Calculated properties

| Crystal | Symmetry | Case | Functional | Remark | Result | expt. |
|---|---|---|---|---|---|---|
| Ba$_{4}$Ni$_{3}$O$_{9}$ | C2, monoclinic | - | r2SCAN+U | - | calculated density 6.32 g/cm^3; energy relative to competing phases 22 meV atom⁻¹ | - |
| Al1 Ba2 Cd1 Si2 | Pmm2 | - | r2SCAN meta-GGA | - | calculated density 4.48 g/cm^3; energy relative to competing phases 12 meV atom⁻¹; E$_{coh}$ per atom 3.46 eV per atom; density of states at the Fermi energy 0.54 per eV per atom | - |
| NaVO$_{3}$ | R$\bar{3}$, rhombohedral | - | DFT (PBEsol) | - | computed band gap 2.63 eV | NaVO3 (C2/c): band gap 3.1 eV (powder, 295 K, diffuse reflectance) |
| CuGaS$_{2}$ | Cm, monoclinic | - | r2SCAN meta-GGA | - | calculated density 4.40 g/cm^3; energy relative to competing phases 27 meV atom⁻¹; E$_{coh}$ per atom 3.85 eV per atom | CuGaS2 (chalcopyrite, I-42d): density 4.35 g/cm³ |
| Ba$_{2}$CoSbO$_{6}$ | P4mm, tetragonal | - | r2SCAN meta-GGA | - | net magnetization 0.00 μ_B/atom | - |
| Ga$_{2}$AlN$_{3}$ | P3m1, trigonal | biaxially strained by +3% in the (0001) plane, cell otherwise fixed | PBE0@PBE | - | computed direct gap E$_{g}$,dir 3.783 eV | Ga2AlN3 (alloy, P63mc): band gap 4.09 eV (film, photoluminescence peak) |
| calcite-type AlBO$_{3}$ | R$\bar{3}$c, rhombohedral | - | r2SCAN+rVV10 | - | wavenumber of the softest optical phonon 326 cm^-1; highest optical phonon frequency for q → 0 including the nonanalytic term 1457 cm^-1; total hyperbolic bandwidth 587 cm^-1; wavenumber of the lowest infrared-active vibration 341 cm^-1 | - |
| BaSbTe$_{2}$F | Pmn2$_{1}$, orthorhombic | - | r2SCAN+rVV10 | - | net magnetization 0.00 μ_B/atom | - |
| hcp Y | P63/mmc | +1.5% biaxial strain in the (0001) plane, other dimensions held | DFT (PBEsol) | - | frequency of the lowest Γ-point optical mode (negative values denote imaginary frequencies) 91.59 cm^-1; e-ph resistivity at 300 K (I ∥ ab) 67.50 micro-ohm cm; phonon-induced electrical resistivity in the c direction at 300 K 28.91 micro-ohm cm; electron-phonon coupling parameter 0.594; conduction-electron mean free path at 300 K 2.424 nm | unstrained Y (P63/mmc): resistivity 72.5 μΩ cm (in the basal plane, 295 K, handbook value); unstrained Y (α, P63/mmc): resistivity 35.5 μΩ cm (single crystal, along c, 298 K), electron–phonon coupling constant 0.3 |
| Hf$_{2}$AlB$_{2}$ | P$\bar{6}$m2, hexagonal | - | DFT (PBEsol) | - | phonon-limited electrical resistivity at 300 K in the lowest-resistivity direction 14.56 micro-ohm cm; ratio of the resistivity along the least conductive direction to that along the most conductive 3.14; square-wire resistivity ρ (w = 8 nm, T = 300 K) 26.7 micro-ohm cm | - |
| Hf$_{3}$SnC | Pm$\bar{3}$m, cubic | wavelength: 633, thickness: 10 | PBEsol, from the optical spectrum | - | Drude plasma energy ħω_p 3.54 eV | - |
| WFeSn | F$\bar{4}$3m, cubic | - | r2SCAN meta-GGA | - | computed smallest direct gap 1.16 eV | - |
| La$_{2}$Ac | P6/mmm, hexagonal | - | DFT (PBE) | - | net magnetization 0.00 μ_B/atom | - |
| SrIrPH | P3m1, trigonal | - | r2SCAN+rVV10 | - | computed band gap 0.00 eV | - |
| GeCl3 | R-3 | - | r2SCAN+D4 | - | net magnetization 0.00 μ_B/atom | - |
| CoRh2IrS6 | R-3 | - | r2SCAN meta-GGA | - | atomic volume 16.9 A^3/atom | - |
| TiSbTe$_{2}$ | P$\bar{3}$m1, trigonal | - | r2SCAN+rVV10 | - | formation energy per atom -0.59 eV per atom | - |
| Sr$_{3}$H$_{2}$Br$_{4}$ | P2$_{1}$/m, monoclinic | - | DFT (PBE) | - | computed band gap 3.92 eV | - |
| VMoO5(OH) | P1 | - | r2SCAN meta-GGA | - | E$_{coh}$ per atom 5.32 eV per atom | - |
| HgFePt$_{2}$O$_{6}$ | Cmmm, orthorhombic | - | r2SCAN+U | - | calculated density 10.28 g/cm^3; energy relative to competing phases 206 meV atom⁻¹ | - |
| Sr$_{2}$SnI$_{6}$ | R$\bar{3}$m, rhombohedral | - | r2SCAN+rVV10 | - | wavenumber of the softest optical phonon 15 cm^-1; frequency of the highest phonon mode 163 cm^-1 | - |
| CmRu2Si2 | I4/mmm | - | r2SCAN meta-GGA | the magnetic order is undecided | maximum on-site magnetic moment 6.90 μB; magnetization 0.98 T; magnitude of the spin polarisation of the Fermi-level density of states 14 %; energy gain of the FM state over the most stable alternative spin configuration 1 meV per magnetic atom | - |
| NbAuZn | P-6m2 | - | r2SCAN meta-GGA | - | K$_{0}$ 168 GPa | - |
| MgO | Fm-3m | - | DFT (PBEsol) | - | maximum zone-centre vibrational frequency of the computational cell 540.9 cm^-1 | - |
| KAl(CO$_{3}$)$_{2}$ | R$\bar{3}$c, rhombohedral | - | r2SCAN+rVV10 | - | calculated density 2.77 g/cm^3; energy relative to competing phases -85 meV atom⁻¹; E$_{coh}$ per atom 5.85 eV per atom | - |
| In$_{13}$N$_{3}$ | R3m, rhombohedral | - | r2SCAN+rVV10 | - | atomic volume 22.3 A^3/atom | - |
| NaCr$_{2}$F$_{6}$ | P1, triclinic | - | r2SCAN+U | - | calculated density 3.42 g/cm^3; energy relative to competing phases 38 meV atom⁻¹ | - |
| CaCN2 | R-3m | - | HSE06, of the electrons alone, at long wavelengths | - | double refraction 0.454; index of refraction 1.756 | - |
| Li$_{2}$PdSb | F$\bar{4}$3m, cubic | - | r2SCAN meta-GGA | - | DOS within ~0.2 eV of E$_{F}$ 0.307 states/eV per atom; mean Fermi speed 8.183 10⁵ m/s | - |
| RbTl$_{5}$S$_{3}$ | Cm, monoclinic | - | r2SCAN+rVV10 | - | net magnetization 0.00 μ_B/atom | - |
| Nd$_{8}$Ti$_{8}$O$_{19}$Se$_{9}$ | P4/mmm, tetragonal | - | r2SCAN meta-GGA | - | calculated density 5.68 g/cm^3; energy relative to competing phases 25 meV atom⁻¹ | - |
| Mn$_{3}$Co$_{3}$SO$_{5}$ | P31m, trigonal | - | DFT (PBEsol) | not the ground state | net magnetization 1.50 μ_B/atom | - |